First-principles data

| compound | symmetry | system | method | remark | V/N [Å³/atom] | lab value |
|---|---|---|---|---|---|---|
| Zn₂Na₂Si₂O₇ | #40 | - | HSE | - | 12.5 | - |
| GaAlHf₆N₂ | #38 | uniaxially strained by +0.8% along [001] | PET-OMat-S (machine-learned potential) | - | 16.7 | - |
| Zn₄CdSe₂Te₃ | #160 | uniaxially strained by -2% along [11̄00] | r2SCAN+D4 | - | 26.8 | - |
| RhZr | #63 | - | GGA-PBEsol | - | 17.6 | RhZr (Pm-3m): volume 17.24 Å³/atom (diffraction) |
| Zn₆Fe₆Y | #71 | - | r²SCAN | - | 14.3 | - |
| InN | #187 | - | MS-B86bl | - | 13.3 | InN (P63mc): volume 15.39 Å³/atom (diffraction) |
| rhombohedral perovskite NiLaO₃ | - | - | GGA-PBEsol | - | 10.9 | volume 11.25 Å³/atom (diffraction) |
| AgCaSrAs | #216 | - | HSE | - | 26.5 | - |
| In₆NSb₂PAs₂ | #8 | - | HSE | - | 27.3 | - |
| GeTiS2Te2 | P-3m1 | - | BEEF-vdW | - | 24.8 | - |
| CuAl3SnAs4Se | P1 | - | r2SCANh | - | 23.4 | - |
| Pb6SSeTe4 | Cm | - | GGA-PBEsol | - | 31.2 | - |
| In₂Al₂P₂AsSb | #1 | - | HSE | - | 25.5 | - |
| CuMg₂ | #70 | - | r2SCAN+D3 | - | 17.3 | volume 18.22 Å³/atom (diffraction) |
| C₂H₆BaN₄O₅ | #14 | - | r2SCAN+rVV10 | - | 10.3 | volume 10.72 Å³/atom (200 K, diffraction) |
| CrLiO₂ | #227 | - | r2SCAN+U | - | 8.7 | CrLiO2 (R-3m): volume 8.76 Å³/atom (diffraction) |
| Sn₂La₂Te | #166 | - | GGA-PBEsol | - | 30.9 | - |
| Mg₄SSe₂Te | #25 | 2 GPa | GGA-PBEsol | - | 25.7 | - |
| LaKCs₂F₆ | #14 | - | r²SCAN | - | 22.7 | - |
| cubic PbCsCl₃ | #221 | - | optB88-vdW | - | 36.3 | volume 35.22 Å³/atom (diffraction) |
| ZnCdK₂F₆ | #225 | - | r²SCAN | - | 14.9 | - |
| dhcp La | - | - | HSEsol | - | 36.5 | volume 37.42 Å³/atom (diffraction) |
| TaTiTe₄ | #10 | - | r2SCAN+rVV10 | - | 28.0 | - |
| Bi₂InSe₄ | #166 | - | GFN1-xTB (tight binding) | - | 25.1 | - |
| Al₆Ni₆La | #71 | - | r²SCAN | - | 13.8 | - |
| Mo2CrS2Se4 | P3m1 | - | rVV10 | not the ground state; doubtful | 20.3 | - |
| LuCuP2 | P4/nmm | - | MACE-MPA-0 (machine-learned potential) | - | 16.1 | - |
| Zn3CdAl4As4O4 | P1 | - | GGA-PBEsol | - | 16.8 | - |
| CuScOS | #129 | - | GGA-PBEsol | - | 13.2 | - |
| AuPtZr₂ | #123 | - | PET-MAD-S 1.6 (machine-learned potential) | doubtful: it relaxed to a cell whose proportions differ from the given one's by over 8% | 19.2 | - |
| Lu₅Si₃ | #193 | - | GGA-PBE | - | 22.4 | volume 22.35 Å³/atom (diffraction) |
| AlH3 | R-3c | at 20 GPa | MACE-MPA-0 (machine-learned potential) | - | 6.5 | AlH3 (Pnnm) at ambient pressure: volume 9.52 Å³/atom (293 K, diffraction) |